rhombohedral NaInO$_{2}$ (space group R-3m), -2.25% axial strain along [0001] at fixed cross-section
functional: PBE+D3(BJ)
calculated E$_{g}$ (direct): 2.280 eV
observed: unstrained NaInO2 (rhombohedral delafossite, R-3m): band gap 3.9 eV (powder, diffuse reflectance spectroscopy)

monoclinic ZnWO$_{4}$
functional: G0W0 with spin-orbit coupling
calculated electronic band gap: 4.51 eV

LiCuS (space group Fddd)
functional: hybrid DFT (HSE06)
net magnetic moment μ: 0.00 μB/atom

orthorhombic Pt$_{3}$B$_{2}$ (space group Pbcn)
functional: DFT (r2SCAN)
crystal density: 16.33 g/cc
cohesive energy (E$_{coh}$): 6.05 eV per atom
total density of states (TDOS) at E$_{F}$: 0.25 per eV per atom

monoclinic TiAs$_{2}$O$_{7}$ (space group C2)
functional: r2SCAN+D4
crystal density: 4.10 g/cc
energy relative to competing phases: -41 meV atom⁻¹

trigonal HfSSe (space group P-3m1), 2D sheet, thickness of 2 layers
functional: PBE+D3(BJ)
cleavage energy E$_{cl}$: 0.44 J/m²

cubic Ni$_{20}$Al$_{3}$B$_{6}$ (space group Fm-3m)
functional: DFT (r2SCAN)
crystal density: 7.84 g/cc
energy relative to competing phases: -31 meV atom⁻¹
cohesive energy (E$_{coh}$): 5.26 eV per atom
total density of states (TDOS) at E$_{F}$: 0.44 per eV per atom

Mo4ReC5 (space group P-6m2)
functional: DFT (r2SCAN)
ΔE$_{f}$: -0.12 eV per atom

LiInO2 (space group R-3m)
functional: DFT (r2SCAN)
net magnetic moment μ: 0.00 μB/atom

tetragonal ZrSiSe (space group P4/nmm)
functional: DFT (r2SCAN)
net magnetic moment μ: 0.00 μB/atom

orthorhombic Bi$_{4}$O$_{4}$Cl$_{3}$Br (space group Amm2)
functional: SevenNet-0+D3(BJ) (machine-learned potential)
min. optical phonon freq. at Γ (imag. as negative): 58.79 cm⁻¹

RuCuNb2 (space group P4/mmm)
functional: DFT (PBEsol)
remark: without LO-TO splitting
highest phonon wavenumber at q = 0 (without LO–TO splitting): 216 cm⁻¹

tetragonal LiInI$_{4}$ (space group I-4)
functional: DFT (LDA)
ΔE$_{f}$: -0.70 eV per atom

Nowotny–Juza LiZnAs, at 16 gigapascals
functional: GW (G0W0@PBE)
calculated E$_{g}$ (direct): 2.526 eV
observed: LiZnAs (F-43m) at ambient pressure: band gap 1.51 eV (300 K, optical absorption edge)

monoclinic Ra$_{5}$O(O$_{2}$)F$_{6}$ (space group Cm)
functional: r2SCAN+rVV10
crystal density: 7.41 g/cc
cohesive energy (E$_{coh}$): 5.01 eV per atom

hexagonal BaPdPo (space group P6$_{3}$/mmc)
functional: DFT (r2SCAN)
crystal density: 8.00 g/cc
energy relative to competing phases: 94 meV atom⁻¹
cohesive energy (E$_{coh}$): 3.93 eV per atom
total density of states (TDOS) at E$_{F}$: 0.01 per eV per atom

cubic KH (space group Fm-3m), fixed RbH cell
functional: DFT (PBEsol)
remark: doubtful
hole effective mass m$_{h}$* harmonically averaged over directions: 1.347 mₑ

monoclinic AlGaNP (space group Pm), (3,3) superlattice
functional: PET-MAD-S 1.6 (machine-learned potential)
cell volume per atom: 15.2 Å³/atom

cubic NaI (space group Fm-3m)
functional: DFT (LDA)
cell volume per atom: 30.7 Å³/atom
observed: volume 33.90 Å³/atom (diffraction)

rhombohedral In$_{5}$PAsSb$_{3}$ (space group R3m)
functional: MACE-MPA-0 (machine-learned potential)
ΔE$_{f}$: -0.13 eV per atom

trigonal AgNb$_{2}$Se$_{4}$ (space group P3m1)
functional: vdW-DF-cx
crystal density: 6.95 g/cc
energy relative to competing phases: 44 meV atom⁻¹
total density of states (TDOS) at E$_{F}$: 0.52 per eV per atom

YScAl2N4 (space group R-3m)
functional: DFT (PBEsol)
effective mass of electrons: 0.32 mₑ

K3Sb (space group P63/mmc)
functional: PET-MAD-S 1.6 (machine-learned potential)
cell volume per atom: 43.2 Å³/atom
observed: volume 42.02 Å³/atom (diffraction)

tetragonal UNiSb$_{2}$ (space group P4/nmm)
functional: r2SCAN+rVV10
crystal density: 10.23 g/cc
energy relative to competing phases: 23 meV atom⁻¹
cohesive energy (E$_{coh}$): 4.65 eV per atom
total density of states (TDOS) at E$_{F}$: 0.68 per eV per atom